Calculated properties

Crystal; Space group; Functional; Mean atomic volume [Å3/atom]; lab value
cubic niobium-tin (Nb3Sn); Pm-3m, No. 221; SevenNet-l3i5 (machine-learned potential); 19.1; Nb3Sn (Pm-3n): volume = 18.49 Å³/atom (diffraction)
In3GaSb4; P-43m; rev-vdW-DF2; 35.0; -
tetragonal CrGeO4; I41/a, No. 88; r2SCAN+U; 9.4; -
cubic cadmium oxide (CdO); Fm-3m, No. 225; HSE06; 13.0; volume = 12.95 Å³/atom (diffraction)
rhombohedral CaSnN2; R-3m, No. 166; r2SCAN+rVV10; 13.0; -
rhombohedral Cs2Bi2ZrO6; R-3, No. 148; r2SCAN; 20.8; -
orthorhombic CaNiC2; Amm2, No. 38; r2SCAN; 12.4; -
CsAs4O6F; C2/m; r2SCAN+rVV10; 17.6; -